stannite Ag₂ZnSiS₄ was studied in PET-OMAD-S (machine-learned potential), where its K0 equals 70 GPa.
Within WC, Co5Ga (Cmmm) (spins ferromagnetic) is found to have a DOS within ~0.4 eV of EF of 1.263 states/eV per atom, a spin polarisation near the Fermi level of -52.30 % and a largest atomic spin magnetic moment of 1.445 Bohr magnetons.
Within r2SCAN+U shifted to the HSE06 gap, GaCrIrO₆ (P4₂nm) is found to have a calculated onset–gap separation (E_onset − E_gap) of 0.10 eV, a direct absorption onset at α = 10 μm⁻¹ of 1.09 eV, a 589 nm absorption coefficient due to k-conserving transitions of 40 per μm and a photovoltaic efficiency limit of a 0.5 μm film from direct optical transitions of 25.6 %.
Hf₂AlGe (P2₁/m) was studied in r²SCAN, where its K0 equals 133 GPa.
Y₃Mg₃PtCuZn (P6̄) was studied in r²SCAN, where its Vzz(Cu) equals 1.09 ×10²¹ V/m², its η of the EFG at Cu equals 0.00, its magnitude of e²qQ/h at the Cu site equals 5.82 MHz, its highest-frequency Cu NQR line equals 2.91 MHz, its Vzz(Zn) equals 2.28 ×10²¹ V/m² and its η of the EFG at Zn equals 0.00.
Ba₅Sb₃ (P6₃/mcm) was studied in r2SCAN+rVV10 shifted to the HSE06 gap, where its n∞ equals 3.28, its optical dielectric constant equals 10.8, its RI at 589 nm equals 3.79, its birefringence in the long-wavelength limit equals 0.037, its birefringence at a wavelength of 589 nm equals 0.385 and its direct absorption onset at α = 1 μm⁻¹ equals 0.74 eV.
Within r2SCAN with HSE06 band edges, a tin vacancy defect in Zn₂SnSiAs₄ (I4̄) (in the growth limit that most favours this defect) (remark: further charges may be stable) is found to have an energy of formation for net charge -4 with the electron chemical potential at the VBM of 6.71 eV.
Iron at the magnesium position in ordered MgSe₀.₂S₀.₈ (I4/mmm) (Wyckoff position 2a (0, 0, 0)) was studied in r2SCAN with HSE06 band edges, where its charge-state transition level (+2/+1) referenced to the VBM equals 0.20 eV, its charge-state transition level (+2/+1) under the CBM equals 3.32 eV, its charge-state transition level (+1/0) referenced to the VBM equals 1.23 eV, its charge-state transition level (+1/0) under the CBM equals 2.28 eV, its charge-state transition level (0/−1) referenced to the VBM equals 3.04 eV and its charge-state transition level (0/−1) under the CBM equals 0.47 eV.
Within r²SCAN, B on Si's site next to Si on N's site in β-Si3N4 (P63/m) (remark: B_Si–Si_N can rearrange into a lower defect) is found to have a charge-state transition level (+2/+1) referenced to the VBM of 0.84 eV.
Within r²SCAN, NiZn₂Ga (P6₃/mmc) is found to have an average interband dielectric loss factor ε″ over the 800–2500 nm band of 11.
Within GGA-PBEsol, Ba2Ru2RhAuB4 (C222) is found to have a formation enthalpy of -0.27 eV/atom.
Within r²SCAN, zinc orthosilicate (Pbca) is found to have a root-mean-square displacement of Zn along one axis at 0 K of 0.043 Å, a root-mean-square displacement of Si along one axis at 0 K of 0.041 Å and a root-mean-square displacement of O along one axis at 0 K of 0.056 Å.
Within r²SCAN, LaRh₃GeB (Cmcm) is found to have a product of resistivity and electron mean free path along the least favourable axis of 44.7 ×10⁻¹⁶ Ω m².
a film of BaCu₂S₂(100) on TiO₂(101) (I4₁/amd) was studied in r2SCAN+rVV10 with HSE06 band edges, where its valence band lineup (BaCu₂S₂ measured from TiO₂) equals 3.11 eV and its conduction band lineup (BaCu₂S₂ measured from TiO₂) equals 1.55 eV.
Ti₆WRh₅ (Cmmm) was studied in r²SCAN, where its nearest-neighbour Ti–Rh distance equals 2.66 Å and its nearest-neighbour Ti–W distance equals 2.67 Å.
Ti₈CoNi₃ (P4/mmm) was studied in r2SCAN + spin-orbit coupling, where its Co orbital moment for magnetization along the a axis equals 0.037 Bohr magnetons.
Within r²SCAN, Ca₄TiAs₄ (P2₁2₁2₁) is found to have a calculated min. direct gap of 1.37 eV.
double perovskite Sr₂CoTeO₆ was studied in r2SCAN+U, where its maximum local magnetic moment equals 2.61 Bohr magnetons, its spontaneous magnetization equals 0.00 T and its E(lowest non-FM order) − E(FM) equals -13 meV per magnetic atom. As measured, it has an ordered moment of 2.15 μB (for Co, at 2.9 K, by neutron diffraction, on a powder).
Within r²SCAN, Mg6Ga5 (C2/m) is found to have an interband imaginary permittivity ε″ at 0.5 eV of 134, an interband imaginary permittivity ε″ at 0.75 eV of 92, an interband imaginary permittivity ε″ at 1 eV of 65, an interband imaginary permittivity ε″ at 1.25 eV of 51, an interband imaginary permittivity ε″ at 1.5 eV of 42 and an interband imaginary permittivity ε″ at 2 eV of 26.
Within r2SCAN shifted to the HSE06 gap, LiPaVS₄ (Imma) is found to have a calculated onset–gap separation (E_onset − E_gap) of 0.16 eV, a direct absorption onset at α = 10 μm⁻¹ of 2.21 eV, a 589 nm absorption coefficient due to k-conserving transitions of 6.0 per μm and a photovoltaic efficiency limit of a 0.5 μm film from direct optical transitions of 21.7 %.
Within r²SCAN, LaYMg4 (F-43m) is found to have an interband imaginary permittivity ε″ at 0.5 eV of 111, an interband imaginary permittivity ε″ at 0.75 eV of 64, an interband imaginary permittivity ε″ at 1 eV of 42, an interband imaginary permittivity ε″ at 1.25 eV of 30, an interband imaginary permittivity ε″ at 1.5 eV of 16 and an interband imaginary permittivity ε″ at 2 eV of 16.
Within r²SCAN, HfFe₂P₂ (P3̄m1) is found to have a reflectivity for light of wavelength 450 nm of 42 %, a reflectivity for light of wavelength 550 nm of 44 %, a reflectivity for light of wavelength 633 nm of 49 % and a reflectivity for light of wavelength 650 nm of 50 %.
NaZn₂(SeO₃)₂(OH) (Pnma) was studied in r²SCAN, where its electron effective mass along [010] equals 0.94 m_0, its me*[100] equals 1.3 m_0 and its electron m* (∥ c) equals 2.7 m_0.
Rb2PbMgF6 (Fm-3m) was studied in r²SCAN, where its average Bader charge of Rb equals 0.90 e, its average Bader charge of Pb equals 1.58 e, its average Bader charge of Mg equals 1.79 e and its average Bader charge of F equals -0.86 e.
Within r²SCAN, Co2Ni5Rh4 (C2/m) is found to have a nearest-neighbour Co–Ni distance of 2.48 Å, a nearest-neighbour Co–Rh distance of 2.50 Å and a nearest-neighbour Ni–Rh distance of 2.55 Å.
Within r2SCAN+rVV10 shifted to the HSE06 gap, Na₂LiGaBr₄ (Imma) is found to have an index of refraction along a at a wavelength of 589 nm of 1.97, a refractive index along the b axis at 589 nm of 1.99 and a n (E ∥ c, λ = 589 nm) of 1.98.
Be₂SiS₄ (I4̄) was studied in r2SCAN+rVV10 with the gap of HSE06, with independent particles, where its largest principal value of the long-wavelength refractive index n∞ equals 2.32 and its effective single-oscillator energy equals 7.8 eV.
La₂Al₃Si₄ (Cmce) was studied in r²SCAN, where its stiffness matrix element C44 equals 65.0 GPa, its stiffness matrix element C55 equals 54.5 GPa and its stiffness matrix element C66 equals 56.9 GPa.
Holes in uranyl metaborate (C2/c) was studied in r2SCAN + spin-orbit coupling (remark: The holes are so heavy that they may hop rather than move in bands, which the calculation assumes), where its maximum power factor per unit relaxation time (PF/τ) at 300 K equals 7.8 ×10¹⁰ W/(m K² s), its maximum power factor per unit relaxation time (PF/τ) at 600 K equals 15 ×10¹⁰ W/(m K² s) and its maximum power factor per unit relaxation time (PF/τ) at 900 K equals 18 ×10¹⁰ W/(m K² s).
Within r²SCAN, MgPd3B (Cm) is found to have a formation enthalpy of -0.48 eV/atom.
C₁₆H₂₂S₈ (P1̄) was studied in r2SCAN+D3(BJ), where its formation enthalpy equals -0.05 eV/atom.
Na3NpO4(OH)2·2H2O (P21/c) was studied in r²SCAN, where its rms displacement u_rms of O along [100] at T = 298 K equals 0.128 Å, its root-mean-square displacement of oxygen atoms along b at 298 K equals 0.157 Å, its O c-axis RMS displacement at 298 K equals 0.131 Å, its rms displacement u_rms of H along [100] at T = 298 K equals 0.160 Å, its root-mean-square displacement of hydrogen atoms along b at 298 K equals 0.180 Å and its H c-axis RMS displacement at 298 K equals 0.177 Å.